Simulation summary

Crystal	Space group	Functional	Remark	Result	observed
Ba2Ca3Rh2	C2/m	r²SCAN	-	stiffness matrix element C<sub>46</sub> -0.9 GPa	-
In<sub>6</sub>Pd<sub>4</sub>Sr	No. 121	r²SCAN	-	stiffness matrix element C<sub>11</sub> 132 GPa; stiffness matrix element C<sub>12</sub> 51.0 GPa; stiffness matrix element C<sub>13</sub> 58.9 GPa; stiffness matrix element C<sub>33</sub> 145 GPa; stiffness matrix element C<sub>44</sub> 29.9 GPa; stiffness matrix element C<sub>66</sub> 22.8 GPa	-
Rb5BrCl4	C2/m	r²SCAN+rVV10	-	stiffness matrix element C<sub>46</sub> -6.2 GPa	-
alpha-tellurium dioxide	-	r²SCAN	-	stiffness matrix element C<sub>11</sub> 52.1 GPa; stiffness matrix element C<sub>12</sub> 46.4 GPa; stiffness matrix element C<sub>13</sub> 18.3 GPa; stiffness matrix element C<sub>33</sub> 89.1 GPa; stiffness matrix element C<sub>44</sub> 26.6 GPa; stiffness matrix element C<sub>66</sub> 60.7 GPa	C11 55.75 GPa (303 K, resonant ultrasound spectroscopy), C12 48.6 GPa, C13 21.8 GPa (single crystal), C33 105.5 GPa (paratellurite), C44 27 GPa (paratellurite, single crystal, 293 K), C66 66.8 GPa (paratellurite, single crystal, 293 K)
La4RuPd2	C2/m	r²SCAN	-	stiffness matrix element C<sub>44</sub> 11.3 GPa; stiffness matrix element C<sub>55</sub> 20.7 GPa; stiffness matrix element C<sub>66</sub> 25.0 GPa; stiffness matrix element C<sub>15</sub> -5.1 GPa; stiffness matrix element C<sub>25</sub> 2.6 GPa; stiffness matrix element C<sub>35</sub> 2.5 GPa	-
B<sub>2</sub>MnO<sub>6</sub>Zr	No. 148	r²SCAN+U	-	stiffness matrix element C<sub>11</sub> 296 GPa; stiffness matrix element C<sub>12</sub> 111 GPa; stiffness matrix element C<sub>13</sub> 94.6 GPa; stiffness matrix element C<sub>33</sub> 175 GPa; stiffness matrix element C<sub>44</sub> 55.4 GPa; stiffness matrix element C<sub>14</sub> 20.1 GPa	-
CoNi3Si4	P21/m	r²SCAN	-	stiffness matrix element C<sub>11</sub> 319 GPa; stiffness matrix element C<sub>12</sub> 190 GPa; stiffness matrix element C<sub>13</sub> 97.5 GPa; stiffness matrix element C<sub>22</sub> 221 GPa; stiffness matrix element C<sub>23</sub> 157 GPa; stiffness matrix element C<sub>33</sub> 285 GPa	-
NiAu3As8	R-3	r²SCAN	-	stiffness matrix element C<sub>11</sub> 170 GPa; stiffness matrix element C<sub>12</sub> 73.2 GPa; stiffness matrix element C<sub>13</sub> 81.5 GPa; stiffness matrix element C<sub>33</sub> 153 GPa; stiffness matrix element C<sub>44</sub> 55.8 GPa; stiffness matrix element C<sub>14</sub> 13.2 GPa	-
Sb2OF8	C2/m	r²SCAN+rVV10	elastically unstable	stiffness matrix element C<sub>46</sub> -0.3 GPa	-
Ca3Zn2In	P4/mmm	r²SCAN	-	stiffness matrix element C<sub>11</sub> 55.0 GPa; stiffness matrix element C<sub>12</sub> 27.5 GPa; stiffness matrix element C<sub>13</sub> 28.3 GPa; stiffness matrix element C<sub>33</sub> 57.1 GPa; stiffness matrix element C<sub>44</sub> 37.0 GPa; stiffness matrix element C<sub>66</sub> 36.2 GPa	-
SrGa4O7	Pmn21	r²SCAN	-	stiffness matrix element C<sub>11</sub> 87.7 GPa; stiffness matrix element C<sub>12</sub> 23.4 GPa; stiffness matrix element C<sub>13</sub> 17.3 GPa; stiffness matrix element C<sub>22</sub> 71.4 GPa; stiffness matrix element C<sub>23</sub> 13.3 GPa; stiffness matrix element C<sub>33</sub> 69.6 GPa	-
C24H42As2Br2Pd	P-1	r²SCAN+rVV10	-	stiffness matrix element C<sub>44</sub> 4.7 GPa; stiffness matrix element C<sub>55</sub> 5.6 GPa; stiffness matrix element C<sub>66</sub> 6.4 GPa; stiffness matrix element C<sub>14</sub> 0.6 GPa; stiffness matrix element C<sub>15</sub> -1.2 GPa; stiffness matrix element C<sub>16</sub> 1.3 GPa	-
Al<sub>5</sub>HfRh	No. 123	r²SCAN	-	stiffness matrix element C<sub>11</sub> 241 GPa; stiffness matrix element C<sub>12</sub> 45.7 GPa; stiffness matrix element C<sub>13</sub> 77.5 GPa; stiffness matrix element C<sub>33</sub> 247 GPa; stiffness matrix element C<sub>44</sub> 75.4 GPa; stiffness matrix element C<sub>66</sub> 60.6 GPa	-
AuSc<sub>2</sub>Y	No. 71	r²SCAN	-	stiffness matrix element C<sub>11</sub> 126 GPa; stiffness matrix element C<sub>12</sub> 48.1 GPa; stiffness matrix element C<sub>13</sub> 51.2 GPa; stiffness matrix element C<sub>22</sub> 119 GPa; stiffness matrix element C<sub>23</sub> 23.1 GPa; stiffness matrix element C<sub>33</sub> 118 GPa	-
AgP<sub>2</sub>Se<sub>6</sub>Sn	No. 5	r²SCAN+rVV10	-	stiffness matrix element C<sub>46</sub> -0.4 GPa	-
S<sub>4</sub>Sc<sub>2</sub>Sr	No. 63	r²SCAN	-	stiffness matrix element C<sub>11</sub> 148 GPa; stiffness matrix element C<sub>12</sub> 44.9 GPa; stiffness matrix element C<sub>13</sub> 41.4 GPa; stiffness matrix element C<sub>22</sub> 117 GPa; stiffness matrix element C<sub>23</sub> 57.9 GPa; stiffness matrix element C<sub>33</sub> 121 GPa	-
Ba2VSe5	Cm	r²SCAN+rVV10	-	stiffness matrix element C<sub>44</sub> 18.0 GPa; stiffness matrix element C<sub>55</sub> 10.0 GPa; stiffness matrix element C<sub>66</sub> 20.1 GPa; stiffness matrix element C<sub>15</sub> -4.0 GPa; stiffness matrix element C<sub>25</sub> -1.3 GPa; stiffness matrix element C<sub>35</sub> 2.1 GPa	-
InMgRh<sub>2</sub>	No. 225	r²SCAN	-	stiffness matrix element C<sub>11</sub> 236 GPa; stiffness matrix element C<sub>12</sub> 115 GPa; stiffness matrix element C<sub>44</sub> 96.0 GPa	-
F<sub>9</sub>KTe<sub>2</sub>	No. 2	r²SCAN+rVV10	-	stiffness matrix element C<sub>11</sub> 36.1 GPa; stiffness matrix element C<sub>12</sub> 14.5 GPa; stiffness matrix element C<sub>13</sub> 17.9 GPa; stiffness matrix element C<sub>22</sub> 38.2 GPa; stiffness matrix element C<sub>23</sub> 25.2 GPa; stiffness matrix element C<sub>33</sub> 45.6 GPa	-
silicon disulfide (SiS<sub>2</sub>)	No. 24	r²SCAN	-	stiffness matrix element C<sub>44</sub> 21.2 GPa; stiffness matrix element C<sub>55</sub> 66.2 GPa; stiffness matrix element C<sub>66</sub> 13.2 GPa	-
GeTa<sub>5</sub>	No. 65	r²SCAN	-	stiffness matrix element C<sub>44</sub> 118 GPa; stiffness matrix element C<sub>55</sub> 107 GPa; stiffness matrix element C<sub>66</sub> 22.2 GPa	-
MnCrVSe4	Cm	r²SCAN	-	stiffness matrix element C<sub>11</sub> 111 GPa; stiffness matrix element C<sub>12</sub> 44.2 GPa; stiffness matrix element C<sub>13</sub> 43.3 GPa; stiffness matrix element C<sub>22</sub> 127 GPa; stiffness matrix element C<sub>23</sub> 47.7 GPa; stiffness matrix element C<sub>33</sub> 126 GPa	-
BaF<sub>7</sub>Sr<sub>2</sub>	No. 12	r²SCAN	-	stiffness matrix element C<sub>11</sub> 96.7 GPa; stiffness matrix element C<sub>12</sub> 43.8 GPa; stiffness matrix element C<sub>13</sub> 45.4 GPa; stiffness matrix element C<sub>22</sub> 92.1 GPa; stiffness matrix element C<sub>23</sub> 38.9 GPa; stiffness matrix element C<sub>33</sub> 91.9 GPa	-
La<sub>3</sub>NPtTe	No. 11	r²SCAN+rVV10	-	stiffness matrix element C<sub>46</sub> -0.3 GPa	-